Calculated properties

Crystal & Symmetry & Case & observed & Method & Volume [Å³ per atom] \\
\hline
ordered Sn$_{0.5}$Si$_{2.5}$As$_4$ & Pm, no. 6 & - & - & LDA & 23.0 \\
calcium carbide CaC$_6$ & P6$_3$/mmc, no. 194 & - & - & r²SCAN & 10.3 \\
Heusler AlCu$_2$Ti & - & - & volume = 13.66 Å³/atom (diffraction) & LDA & 12.8 \\
intermetallic Ti$_2$NbIr & P4$_2$/mmc, no. 131 & - & - & r²SCAN & 16.1 \\
SrCaGe2N2 & P21/m & 2 + 2 superlattice & - & PBEsol & 16.8 \\
calcium thorium neptunium arsenide Ca$_2$ThNpAs$_4$ & P2/m, no. 10 & - & - & r²SCAN+rVV10 & 26.5 \\
NbP2 & P6/mmm & - & - & PBEsol & 14.4 \\
Mg2Fe3Ga & R-3m & - & - & HSE06 & 16.0 \\